Q: What does GGA-PBEsol give for Lu in P63/mmc, no. 194?
A: The cell volume per atom is 27.5 Å3/atom.
Measurements on it find a volume of 29.69 Å³/atom (diffraction).

Q: What does RPBE give for zinc-blende ZnSe in F-43m (-1% biaxial strain in the (111) plane)?
A: The cell volume per atom is 25.1 Å3/atom.
When unstrained ZnSe (F-43m) is measured, the volume is 22.55 Å³/atom (diffraction).

Q: What does r2SCAN+U give for MnCrO2(OH)2 in P1, no. 1?
A: The cell volume per atom is 8.0 Å3/atom.

Q: What does r²SCAN give for IrZnGe in Pnma?
A: The cell volume per atom is 14.7 Å3/atom.

Q: What does r²SCAN give for NiAs-type PtSb in P63/mmc, no. 194?
A: The cell volume per atom is 20.9 Å3/atom.
In the lab, it shows a volume of 20.20 Å³/atom (diffraction).

Q: What does r²SCAN give for Ag3O in R-3, no. 148?
A: The cell volume per atom is 15.3 Å3/atom.
Experimentally, Ag3O (P-31m) has a volume of 15.16 Å³/atom (diffraction).

Task: estimate the r²SCAN result for SrNi2Ge2 in I4/mmm, no. 139.
Answer: cell volume per atom 17.8 Å3/atom

Task: estimate the GGA-PBE result for CrPtAu in P4mm, no. 99.
Answer: cell volume per atom 15.6 Å3/atom

Q: What does GGA-PBE give for Si3N4 in R3c, no. 161?
A: The cell volume per atom is 10.5 Å3/atom.
When Si3N4 (P63/m) is measured, the volume is 10.39 Å³/atom (150 K, diffraction).

Q: What does GGA-PBEsol give for chalcopyrite CuInSe2 in I-42d, no. 122?
A: The cell volume per atom is 24.1 Å3/atom.
As measured, it has a volume of 24.26 Å³/atom (diffraction).

Q: What does r²SCAN give for NdIrP in I41md, no. 109?
A: The cell volume per atom is 19.9 Å3/atom.

Q: What does r²SCAN give for A15 Nb3Sn?
A: The cell volume per atom is 18.6 Å3/atom.
In the lab, it shows a volume of 18.49 Å³/atom (diffraction).

Task: estimate the r²SCAN result for LaYB4C4 in P4/m.
Answer: cell volume per atom 11.0 Å3/atom

Task: estimate the HSE06 result for InGa4AsP4 in Imm2, no. 44.
Answer: cell volume per atom 21.9 Å3/atom

Q: What does r2SCAN+rVV10 give for NaAsSe2 in Pm, no. 6?
A: The cell volume per atom is 24.8 Å3/atom.
Measurements on NaAsSe2 (Pc) find a volume of 25.47 Å³/atom (100 K, diffraction).

Q: What does GGA-PBE give for Sr4PbFe3O12 in Im-3, no. 204?
A: The cell volume per atom is 12.7 Å3/atom.